{"compound": "KCeSiS₄", "space_group": "No. 11", "method": "r²SCAN+rVV10", "net spin moment [μB per atom]": 0.14}
{"compound": "Ca2B2SiO7", "space_group": "P-421m", "system": "+2% uniaxial strain along [100]", "method": "PET-OMAD-S (machine-learned potential)", "atomic volume [Å3/atom]": 10.2, "observed": "unstrained Ca2B2SiO7 (P-421m): volume 10.19 Å³/atom (diffraction)"}